tetragonal CdSbP [P4₁22, tetragonal], temperature: 600, bands: hse06, carriers: electrons, doping: 19 by r²SCAN's bands fitted to HSE06's (with spin-orbit coupling) -> band gap of the bands used, in HSE06 with spin-orbit coupling 0.74 eV
monoclinic Ba₃Y₂Cu₂PtO₁₀ [C2/m, monoclinic], at T = 300 K by DFT-r2SCAN -> median free path (heat carriers) 29 nm, median speed (heat carriers) 2.4 km/s, median lifetime (heat carriers) 10 ps
hcp yttrium by DFT-r2SCAN -> rms displacement at 298 K (Y, c) 0.100 Å, rms displacement at 298 K (Y, perpendicular to c) 0.096 Å
β-La₂WO₆ [P2₁2₁2₁, orthorhombic], niobium on the tungsten site, 4a position with (x, y, z) = (0.05, 0.73, 0.82) by r²SCAN with HSE06 band edges -> zero phonon line (electron capture at charge 0) 3.73 eV, relaxation energy (electron capture at charge 0) 1.24 eV, mean phonon energy (electron capture at charge 0) 49 meV, lower bound on the Huang Rhys factor (electron capture at charge 0) 25.1, emission peak if radiative (electron capture at charge 0) 2.48 eV
cubic YAlF₆ [Fm3̄m, cubic], small electron polaron by DFT-r2SCAN -> trapping energy 0.46 eV, level below conduction band 1.97 eV, distortion energy 1.51 eV
tetragonal Y₅Sc₄ [I4/mmm, tetragonal] by DFT-r2SCAN -> states at the Fermi level per eV per atom of its element (Y 4d) 1.11, states at the Fermi level per eV per atom of its element (Sc 3d) 0.90
trigonal TlPt₂Se₃ [P3̄m1, trigonal], holes in the valence band by r²SCAN+SOC (remark: The undoped crystal's own electrons and holes change the coefficient by 10 μV/K or more up to 10¹⁸ per cm³ at 600 K and up to 10¹⁹ at 900 K, and the second set's often at heavier doping and lower temperature too. Those values hang on the gap, and on giving electrons and holes the same relaxation time. r2SCAN usually makes a gap too narrow. HSE06 gives these bands a gap of 0.92 eV) -> highest power factor over relaxation time (300 K) 17 ×10¹⁰ W/(m K² s), highest power factor over relaxation time (600 K) 43 ×10¹⁰ W/(m K² s), highest power factor over relaxation time (900 K) 54 ×10¹⁰ W/(m K² s)
rhombohedral V₃N₂ [R3̄c, rhombohedral] by DFT-r2SCAN -> interband ε2 (0.5 eV) 51, interband ε2 (0.75 eV) 61, interband ε2 (1 eV) 52, interband ε2 (1.25 eV) 37, interband ε2 (1.5 eV) 29, interband ε2 (2 eV) 25
orthorhombic Ba₅Si₆ [Cmmm, orthorhombic] by DFT-r2SCAN -> mean Bader basin volume (Ba) 30.2 Å³, mean Bader basin volume (Si) 29.2 Å³
33R-SiC [R3m] by DFT-r2SCAN -> non-polar reference's energy above the crystal 605 meV/atom
Ti5Sn3Si [P63/mcm] by DFT-r2SCAN -> electrons per atom (filled shells, Ti 3d) 3.0, band centre from the Fermi level (filled shells, Ti 3d) -1.52 eV, electrons per atom (filled shells, Sn 5s) 1.4, band centre from the Fermi level (filled shells, Sn 5s) -7.90 eV, electrons per atom (filled shells, Sn 5p) 3.1, band centre from the Fermi level (filled shells, Sn 5p) -2.91 eV
CeHCl2 [P63/mmc] by r²SCAN+rVV10 -> energy above hull 0.0 meV/atom, cohesive energy 4.40 eV/atom, density 4.02 g/cm³
monoclinic triiron tetraselenide (Fe₃Se₄) [C2/m, monoclinic] by DFT-r2SCAN -> net magnetic moment 0.00 μB/atom; vs expt.: saturation moment per atom = 0.09857 μB (experimental value quoted from Adachi 1961)
trigonal Sr₃Mn₂TiO₉ [P3̄m1, trigonal] by r²SCAN+U -> field gradient Vzz (Mn) 0.071 ×10²¹ V/m², field gradient's asymmetry (Mn) 0.00, quadrupole coupling size (Mn) 0.567 MHz, highest NQR line (Mn) 0.170 MHz, field gradient Vzz (Ti) -0.045 ×10²¹ V/m², field gradient's asymmetry (Ti) 0.00
triclinic Ta₂Nb₄W [P1̄, triclinic] by DFT-r2SCAN -> bulk modulus 199 GPa
tetragonal EuYTl₂ [P4/mmm, tetragonal] by DFT-r2SCAN -> calculated band gap 0.00 eV
CuZnS2O8 [C2/m] by SevenNet-l3i5 (machine-learned potential) -> lowest optical phonon at the zone centre (negative if imaginary) 62.56 cm⁻¹
TaNbRu4Co2 [I4/mmm] by SevenNet-0 (machine-learned potential) -> shear modulus (Hill average) 42.60 GPa, Young's modulus (Hill average) 120.9 GPa, elastic constant C11 333.8 GPa, elastic constant C12 182.9 GPa, elastic constant C13 222.4 GPa, elastic constant C33 324.6 GPa
orthorhombic LaAl₂CmO₆ [Imm2, orthorhombic] by DFT-r2SCAN -> hole mass (along a) 1.2 m_e, hole mass (along c) 1.5 m_e, hole mass (along b) 2.0 m_e
Ca3Pb [Pm-3m], electrons by HSE06+SOC -> highest power factor over relaxation time (300 K) 3.7 ×10¹⁰ W/(m K² s), highest power factor over relaxation time (600 K) 13 ×10¹⁰ W/(m K² s), highest power factor over relaxation time (900 K) 26 ×10¹⁰ W/(m K² s)
half-Heusler hafnium nickel tin [F4̄3m, cubic], hydrogen interstitial, under the most favorable growth conditions for the defect by r²SCAN with HSE06 band edges -> formation energy with Fermi level at valence band top (charge +1) 0.86 eV, formation energy with Fermi level at valence band top (charge 0) 1.31 eV, formation energy with Fermi level at valence band top (charge -1) 2.28 eV
monoclinic HfTa₂Se₆ [C2/m, monoclinic], two-dimensional (2D) nanosheet, 2 layers thick by rVV10 -> cleavage energy 0.48 J/m2
Ti4AgAu [P4/mmm] by DFT-r2SCAN -> interband ε2 (3 eV) 12, interband ε2 (5 eV) 6.4
monoclinic Li₃CuNp₂Se₆ [C2/m, monoclinic] by DFT-r2SCAN -> nearest neighbours (Cu–Se) 2.78 Å, nearest neighbours (Li–Se) 2.80 Å, nearest neighbours (Np–Se) 2.82 Å